When K2UCl5 (space group Pnma) is calculated with HSE, the calculated Eg is 3.22 eV.
When La2NiLiGe4 (space group Amm2) is calculated with PBEsol+DMFT, the calculated Eg is 0.00 eV.
When CaNi3ZnAl (space group P2/m) (-1% uniaxial deformation along [100]) is calculated with r²SCAN, the calculated Eg is 0.00 eV.
We ran HSE on RbAcSnS4 (space group P21/m) and found that its calculated Eg is 3.27 eV.
We ran HSE on MgRhIrO6 (space group P-31c) and found that its calculated Eg is 0.00 eV.
Measurements on AgInTe2 (I-42d) find a band gap of 0.96 eV (chalcopyrite). We ran r²SCAN on chalcopyrite silver indium telluride and found that its calculated Eg is 0.55 eV.
As measured, CaF2 (Fm-3m) has a band gap of 12.11 eV (fluorite, 298 K). We ran SCAN on cubic calcium fluoride and found that its calculated Eg is 7.91 eV.
In the lab, HfO2 (monoclinic, P21/c) at ambient pressure shows a band gap of 5.7 eV. When monoclinic hafnia (P = 4 GPa) is calculated with DD-RSH-CAM, the calculated Eg is 6.77 eV.
When NaAgCu2Zr2S6 (space group C2/m) (2/2 SL) is calculated with LDA, the calculated Eg is 0.50 eV.
In experiments on ZnS (F-43m), the band gap is 3.54 eV (zincblende, 300 K, direct). We ran vdW-DF3-opt1 on zinc blende ZnS and found that its calculated Eg is 2.01 eV.
When Cd4GeSiO8 (space group P2/m) (+2.4% biaxial strain in the (010) plane) is calculated with GGA-PBEsol, the calculated Eg is 0.48 eV.
We ran optB88-vdW on ScPtAgIn (space group F-43m) and found that its calculated Eg is 0.00 eV.
We ran evGW0@r2SCAN on CsBeAs (space group C2/m) and found that its calculated Eg is 2.63 eV.
When NiPtCl6 (space group P-31c) is calculated with r2SCAN+U+rVV10, the calculated Eg is 2.23 eV.
When MgO (Fm-3m) at ambient pressure is measured, the band gap is 7.8 eV. We ran GGA-PBEsol on B2 magnesia (P = 12 GPa) and found that its calculated Eg is 3.14 eV.
We ran DD-RSH-CAM on SbAlSe3 (space group R3m) and found that its calculated Eg is 0.98 eV.
When Ba5In (space group P4/mmm) is calculated with HSEsol, the calculated Eg is 0.00 eV.
We ran SOGGA on Li2TiF6 (space group P42/mnm) (at 9 GPa) and found that its calculated Eg is 4.58 eV.
We ran HSE on Ir2RhZn (space group Pmm2) and found that its calculated Eg is 0.00 eV.
When Cs2NbI5Br (space group I4mm) is calculated with r2SCAN+rVV10, the calculated Eg is 0.38 eV.
When Y3VO7 (space group C222_1) is calculated with HSE, the calculated Eg is 2.93 eV.
When Sc5N4 (space group C2/m) is calculated with GGA-PBEsol, the calculated Eg is 0.00 eV.
When Fe15GaGe4 (space group R-3m) is calculated with r²SCAN, the calculated Eg is 0.00 eV.
When RbTcI6 (space group C2/m) is calculated with HSE, the calculated Eg is 0.00 eV.